DFT results

| Formula | Symmetry | Case | Functional | Remark | Result | observed |
|---|---|---|---|---|---|---|
| Zr5Ge3B | P63/mcm | - | r²SCAN | - | plasma frequency 2.79 eV; rms Fermi velocity 2.93 ×10⁵ m/s; resistivity times mean free path 20.3 ×10⁻¹⁶ Ω m²; lowest plasma frequency 2.00 eV; highest plasma frequency 3.91 eV; resistivity times mean free path along best axis 11.1 ×10⁻¹⁶ Ω m² | - |
| Sn2PTe | R-3m | - | r²SCAN+rVV10 | - | colour CIELAB (L*) 88; colour CIELAB (a*) 2; colour CIELAB (b*) 2; colour CIELAB (C*) 3 | - |
| Bi2MgHfO6 | R3 | - | r²SCAN | - | elastic constant (C11) 183 GPa; elastic constant (C12) 93.1 GPa; elastic constant (C13) 32.2 GPa; elastic constant (C33) 133 GPa; elastic constant (C44) 35.7 GPa; elastic constant (C14) 24.1 GPa | - |
| Pd12AuGe3 | P4/mmm | same cell size and shape as Pd12AuSn3 | GGA-PBEsol | - | density of states within about 0.4 eV of the Fermi level 0.836 states/eV per atom | - |
| SrAl2O4 | Pnma | - | HSE | - | calculated smallest direct gap 6.249 eV | SrAl2O4 (P21): band gap = 6.5 eV |
| Sn2AsP | R3m | - | r²SCAN+rVV10 | - | calculated least direct gap slope with log volume 1.87 eV; hydrostatic bulk modulus 17.6 GPa | - |
| Lu2(CN2)3 | R-3c | - | r²SCAN | - | static permittivity 8.4 | - |
| PtSnO4 | C2/m | - | r²SCAN+rVV10 shifted to the HSE06 gap | - | refractive index at 589 nm (perpendicular to the bc plane) 2.08; refractive index at 589 nm (along c) 2.47; refractive index at 589 nm (along b) 2.55 | - |
| La4Ge2Bi | I-42d | - | r²SCAN | - | electrons per atom (filled shells, Ge 4p) 3.0; band centre from the Fermi level (filled shells, Ge 4p) -1.58 eV; electrons per atom (filled shells, Bi 6s) 1.6; band centre from the Fermi level (filled shells, Bi 6s) -10.93 eV; electrons per atom (filled shells, Bi 6p) 3.6; band centre from the Fermi level (filled shells, Bi 6p) -2.49 eV | - |
| Ti2AlC MAX phase | - | - | r²SCAN+D4 | - | isotropic shear modulus 125 GPa; isotropic Young's modulus 294 GPa; isotropic Poisson's ratio 0.172; elastic constant C11 330 GPa; elastic constant C12 66.9 GPa; elastic constant C13 63.5 GPa | shear modulus = 118 GPa, Young's modulus = 277 GPa (polycrystal, ultrasonic speeds of sound), Poisson's ratio = 0.19 |
| ScPdSn4 | I4/mcm | - | r²SCAN | - | mean Bader basin volume (Sc) 12.9 Å³; mean Bader basin volume (Pd) 20.2 Å³; mean Bader basin volume (Sn) 26.7 Å³ | - |
| LiSnH | P2_1/m | - | r²SCAN | - | energy of formation -0.14 eV/atom | - |
| Zr2BiAs | P6_3/mmc | - | r²SCAN | - | calculated band gap 0.00 eV | - |
| BaPbI | R-3m | - | SevenNet-0+D3(BJ) (machine-learned potential) | - | lowest optical phonon at the zone centre (negative if imaginary) 27.55 cm⁻¹ | - |
| Hf2RuNiBi2 | I-42d | - | SevenNet-0 (machine-learned potential) | without LO-TO splitting | top optical phonon 188 cm-1 | - |
| Cd2SeS | P3m1 | vacant Se site, in the growth environment that most promotes this defect | r²SCAN+rVV10 with HSE06 band edges | further charges may be stable | formation energy with Fermi level at valence band top (charge +2) -0.42 eV; formation energy with Fermi level at valence band top (charge +1) 0.81 eV; formation energy with Fermi level at valence band top (charge 0) 1.06 eV | - |
| BaNi3 | R-3m | - | r²SCAN | - | energy of formation 0.02 eV/atom | - |
| Y2PdGe3 | Pmm2 | - | r²SCAN | - | plasma frequency 3.81 eV; rms Fermi velocity 5.77 ×10⁵ m/s; resistivity times mean free path 21.5 ×10⁻¹⁶ Ω m²; lowest plasma frequency 3.14 eV; highest plasma frequency 4.32 eV; resistivity times mean free path along best axis 17.8 ×10⁻¹⁶ Ω m² | - |
| Pm-3n V3Sb(111) grown on P-3m1 Hf2N2S(0001) | - | - | r²SCAN+rVV10 | this method failed a lab check: work of separation | work of separation 2.63 J/m² | - |
| GdFe6Sn6 | Cmcm | - | r²SCAN | - | sizes of spin moments (with spin-orbit coupling, Gd) 7.22 μB; sizes of spin moments (with spin-orbit coupling, Fe) 2.73 μB; net spin moment (with spin-orbit coupling) 7.47 μB per formula unit | - |
| VCrC | P3m1 | - | r²SCAN | - | mean Bader basin volume (V) 9.9 Å³; mean Bader basin volume (Cr) 11.1 Å³; mean Bader basin volume (C) 9.7 Å³ | - |
| CuIr3 | Cmmm | - | PET-MAD-S 1.6 (machine-learned potential) | - | lowest optical phonon at the zone centre (negative if imaginary) 62.07 cm⁻¹ | - |
| sinoite (Si2ON2) | - | hole-type charge carriers | HSE06 + SOC | - | Seebeck coefficient at 300 K (doping 1e+18 per cm³) 624 μV/K; Seebeck coefficient at 300 K (doping 1e+19 per cm³) 426 μV/K; Seebeck coefficient at 300 K (doping 1e+20 per cm³) 237 μV/K; Seebeck coefficient at 300 K (doping 1e+21 per cm³) 92 μV/K | - |
| Ba2YGaO5 | P2_1/c | - | r²SCAN | - | mean electron mass 0.52 m_e | - |